crystal & symmetry & case & functional & remark & result & measured \\
\hline
AgBiF$_{4}$ & I4$_{1}$/amd & (112) facet, F-terminated, with F and AgBi beneath & r2SCAN meta-GGA & - & surface energy 0.34 J/m^2 & - \\
Cs$_{3}$Pu$_{2}$ZrS$_{6}$ & C2/m & - & r2SCAN+rVV10 & - & Zr–S nearest-neighbor distance 2.63 Å; Pu–S nearest-neighbor distance 2.82 Å; Cs–S nearest-neighbor distance 3.41 Å & - \\
CrW$_{2}$ & C2/m & - & r2SCAN meta-GGA & - & average DOS within approximately ±0.2 eV of the Fermi level 0.512 states/eV per atom & - \\
ordered Ba$_{0.5}$Sr$_{0.5}$Al$_{2}$ & F$\bar{4}$3m & - & r2SCAN meta-GGA & - & ħω_p (intraband, unscreened) 4.83 eV; first (lowest) plasmon energy 11.74 eV; localized surface plasmon resonance quality factor −ε$_{1}$/ε$_{2}$ at 633 nm 0.53; α$_{s}$ (opaque sample) 36 %; daylight transmittance of a 10 nm film 25 %; mean ε2 over 800–2500 nm (interband only, no Drude term) 40 & - \\
CaNiIn$_{2}$ & Cmcm & - & r2SCAN meta-GGA & - & bulk modulus 64 GPa & - \\
manganese(II) telluride & F$\bar{4}$3m & - & r2SCAN+rVV10 & - & second-order elastic constant C$_{11}$ 52.1 GPa; second-order elastic constant C$_{12}$ 37.2 GPa; second-order elastic constant C$_{44}$ 15.4 GPa & MnTe (F-43m): C11 50 GPa (film, Brillouin light scattering), C12 31 GPa (film, Brillouin light scattering), C44 14.7 GPa (film, Brillouin light scattering) \\
Cd$_{4}$BeS$_{5}$ & I$\bar{4}$ & at 300 kelvin & r2SCAN meta-GGA & - & lattice thermal conductivity along the a axis 6.2 W/m-K; phonon thermal conductivity along b 6.2 W/m-K; κ$_{lat}$ (c axis) 5.0 W/m-K & - \\
HgInCl & I4/mmm & - & r2SCAN+rVV10 & - & calculated bandgap energy 0.00 eV & - \\
NpRu2Si2 & I4/mmm & - & r2SCAN meta-GGA & - & volume per atom 16.8 Å³/atom & volume 16.33 Å³/atom (diffraction) \\
P42/mnm MgF2(100) on C2/m Zn2V2O7(111) & - & - & r2SCAN+rVV10 with HSE06 band edges & - & valence-band offset (MgF$_{2}$ minus Zn$_{2}$V$_{2}$O$_{7}$) -2.79 eV; conduction-band offset (MgF$_{2}$ minus Zn$_{2}$V$_{2}$O$_{7}$) 3.39 eV & - \\
K$_{3}$Bi$_{3}$SnTe$_{8}$ & R$\bar{3}$m & - & r2SCAN+rVV10 & - & Sn–Te nearest-neighbor distance 2.98 Å; Bi–Te nearest-neighbor distance 3.13 Å; K–Te nearest-neighbor distance 3.50 Å & - \\
Mo3Ir & Pm-3n & - & r2SCAN meta-GGA & - & volume per atom 15.3 Å³/atom & - \\
non-crystalline La$_{0.5}$Zr$_{0.4}$Hf$_{0.1}$O$_{1.75}$ & - & - & r2SCAN+rVV10 & a learned potential made the glass & volumetric mass density 6.26 g/cm^3 & - \\
C$_{6}$H$_{7}$BrO$_{3}$ & P2$_{1}$2$_{1}$2$_{1}$ & $\mathrm{Cl_{O}}$ defect, 4a site at x = 0.18, y = 0.53, z = 0.74, in equilibrium with the competing phases the host would decompose into & r2SCAN+rVV10 with HSE06 band edges & - & formation energy (charge -1, Fermi level at VBM) 2.87 eV & - \\
V$_{5}$Ge$_{3}$ & I4/mcm & - & r2SCAN meta-GGA & - & total magnetic moment per atom 0.00 μ_B/atom & - \\
YFe(AsO$_{4}$)$_{2}$ & I$\bar{4}$m2 & - & r2SCAN+U & - & hole effective mass in the ab plane 2.9 m_e; m*$_{h}$,∥c 5.4 m_e & - \\
ordered Zr$_{0.5}$Ti$_{0.5}$Fe$_{2}$ & F$\bar{4}$3m & - & HSE06 hybrid DFT & - & calculated bandgap energy 0.00 eV & - \\
FrMn$_{4}$O$_{8}$ & C2/m & - & r2SCAN+U & - & b-axis hole effective mass 0.98 m_e; hole effective mass along the a axis 1.1 m_e; out-of-plane hole effective mass (⊥ ab) 14 m_e & - \\
alpha-germanium monoselenide & - & $\mathrm{Ga_{Ge}}$ defect & r2SCAN+rVV10 with HSE06 band edges & - & N$_{unpaired}$ (q = +1) 0.00; N$_{unpaired}$ (q = 0) 1; N$_{unpaired}$ (q = -1) 0.00 & - \\
TlAgTeF6 & P3 & - & r2SCAN meta-GGA & - & calculated bandgap energy 3.70 eV & - \\
BaAmCl$_{6}$ & R$\bar{3}$ & - & r2SCAN+rVV10 & - & atomisation energy per atom 3.86 eV atom⁻¹; crystal density 3.90 g/cm^3; energy of formation including the spin-orbit interaction -2.299 eV atom⁻¹ & - \\
Ca2CoRh2Ir2B4 & Fmmm & - & r2SCAN meta-GGA & - & 2p-projected electron count per B site in the occupied bands 2.6; boron 2p band centre (filled states only, Fermi level at zero) -3.82 eV & - \\
CaMgIn & P4/nmm & (001) facet, thickness t = 16.4 Å & rVV10 & doubtful: it includes the strain energy of another functional's geometry & surface energy 0.57 J/m^2 & - \\
monolayer α-In2Se3 (octahedral In down) on Al(111) & - & - & r2SCAN+rVV10 & - & unrelaxed work of adhesion 0.782 J/m^2; equilibrium interlayer distance d$_{eq}$ 2.581 Å; work function Φ of the contact 4.081 eV & - \\
Rb$_{2}$SrCaAs$_{2}$ & P$\bar{4}$m2 & - & r2SCAN+rVV10 & - & electron effective mass m* 0.26 m_e & - \\
ordered Sc$_{0.75}$Al$_{0.25}$N & R$\bar{3}$m & ε$_{biax}$ = +2% in the (0001) plane, all other strains zero & r2SCAN meta-GGA & - & ΔE vs. the undeformed cell 13.98 meV atom⁻¹; half-trace of the in-plane stress tensor (compression negative) 10.51 GPa & - \\
C$_{5}$H$_{13}$ClN$_{2}$O & P2$_{1}$ & - & r2SCAN + spin-orbit coupling & - & r²SCAN bandgap including SOC 5.56 eV & - \\
RbCuH$_{2}$ & Fd$\bar{3}$m & - & HSE06 hybrid DFT & - & calculated minimum direct energy gap 3.75 eV; calculated E$_{gap}$ with SO coupling 3.58 eV & - \\
MgPd$_{3}$Al$_{2}$ & P4/mmm & (100) facet, terminated by a half-occupied layer of MgAl$_{2}$, with 3 Pd beneath & r2SCAN meta-GGA & - & work function φ 3.60 eV & - \\
Be$_{2}$Ge$_{2}$PBiAs$_{2}$ & C2 & - & HSE06 hybrid DFT & - & harmonic average of the effective mass of holes over crystal directions 0.166 m_e; energy relative to the composition-weighted average of Be$_{2}$Ge$_{2}$PAs$_{3}$ and Be$_{2}$Ge$_{2}$PBi$_{3}$ in their C2 forms 23.11 meV atom⁻¹ & - \\
Sc$_{5}$HfGa$_{3}$ & P6$_{3}$/mcm & - & r2SCAN meta-GGA & - & plasma energy 2.43 eV; square root of the mean-square Fermi velocity 2.44 ×10⁵ m/s; ρ$_{0λ}$ product 22.1 ×10⁻¹⁶ Ω m²; minimum plasma frequency 1.88 eV; largest principal value of ω$_{p}$ 3.26 eV; ρλ product along the best axis 12.4 ×10⁻¹⁶ Ω m² & - \\
tetragonal Sr$_{4}$P$_{2}$O (001) with a TiO$_{2}$ (100) (P4$_{2}$/mnm) overlayer, fit 3 & - & - & r2SCAN+rVV10 with HSE06 band edges & - & valence-band offset (TiO$_{2}$ minus Sr$_{4}$P$_{2}$O) -2.66 eV; conduction-band offset (TiO$_{2}$ minus Sr$_{4}$P$_{2}$O) -1.19 eV & - \\